First-principles data

r2SCAN+rVV10 gives B2S3 (space group P21/c) a ΔE_hull of 0.0 meV per atom, an energy of cohesion of 4.85 eV per atom and a mass per unit volume of 1.99 g/cc. Experiment gives it a density of 1.93 g/cm³ (monoclinic). Experiment gives B2S3 (phase not stated) a cohesive energy of 4.4 eV per atom (heats of formation).
HSE06+D3(BJ) predicts that C22H14N2 (space group P21/c) (at 3 GPa) has a volume of 8.0 Å³/atom. In experiments on C22H14N2 (P21/c) at ambient pressure, the volume is 9.59 Å³/atom (293 K, diffraction).
r2SCAN+rVV10 predicts that Ni2ZnAs2 (space group P3m1) has a volume of 14.2 Å³/atom.
r2SCAN+rVV10 predicts that KZnPuTe3 (space group Cmcm) has a Pu-site μ_spin magnitude (incl. SOC) of 4.80 Bohr magnetons and a total spin magnetization with SOC of 4.87 μB per formula unit.
DFT-r2SCAN gives Ni4PtCu4 (space group I4/mmm) a Ni-site μ_spin magnitude (incl. SOC) of 0.49 Bohr magnetons.
r2SCAN+rVV10 with HSE06 band edges gives Dy on In's site in InAlTe3 (space group Cc) (in the growth that favours it most) a ΔEf(q = 0) with the Fermi energy at the VBM of 1.36 eV, a ΔEf(q = -1) with the Fermi energy at the VBM of 2.97 eV, a ΔEf(q = -2) with the Fermi energy at the VBM of 4.09 eV, a ΔEf(q = -3) with the Fermi energy at the VBM of 5.92 eV and a ΔEf(q = -4) with the Fermi energy at the VBM of 7.90 eV.
DFT-r2SCAN predicts that FeSi4P4 (space group P1) has an elastic constant C24 of 31.6 GPa, an elastic constant C25 of -13.1 GPa, an elastic constant C26 of -7.3 GPa, an elastic constant C34 of -14.2 GPa, an elastic constant C35 of 12.1 GPa and an elastic constant C36 of 3.1 GPa.
DFT-r2SCAN predicts that EuTiV2O8 (space group C2) has a density of states at the Fermi level of 0.52 per eV per atom.
r2SCAN+rVV10 predicts that Sr2SnSe3 (space group P-3m1) has a calculated SOC-corrected minimum direct gap of 1.57 eV.
PET-OMAD-S (machine-learned potential) gives Ga2Al6P6BiSb (space group Cm) (at 1.5 GPa) a volume of 22.0 Å³/atom.
r2SCAN+rVV10 gives C34H44 (space group P-1) (remark: doubtful: the cell isn't fully relaxed) a hole effective mass (harmonic mean over directions) of 6.880 m_0.
r2SCAN+rVV10 with HSE06 band edges gives a HfSeS/W0.25Mo0.75S2 van der Waals heterostructure (remark: this method failed a lab check: barrier for holes) a VBO (W0.25Mo0.75S2 relative to HfSeS) of -0.034 eV.
DFT-r2SCAN gives La2Ag3Al (space group Fmmm) a width of the hyperbolic frequency range of 0.00 eV and a mean imaginary dielectric constant ε₂ due to interband transitions at wavelengths of 800 to 2500 nm of 37.
DFT-PBEsol predicts that AlNi2In (space group P63/mmc) has a bulk modulus of 142 GPa.
HSE06 with spin–orbit coupling gives the In0.875Al0.125As0.875Sb0.125/GaSb0.875As0.125 heterojunction, (001) orientation, at the in-plane lattice constant of GaAs0.1875Sb0.8125 a CBO (GaSb0.875As0.125 relative to In0.875Al0.125As0.875Sb0.125) of 0.654 eV, a VBO (In0.875Al0.125As0.875Sb0.125 relative to GaSb0.875As0.125) of -0.448 eV, a calculated band gap of In0.875Al0.125As0.875Sb0.125 of 0.388 eV and a calculated band gap of GaSb0.875As0.125 of 0.594 eV.
r2SCAN+rVV10 gives Sr6PoSe5 (space group C2/m) an average Bader charge of Sr of 1.50 e, an average Bader charge of Po of -1.41 e and an average Bader charge of Se of -1.51 e.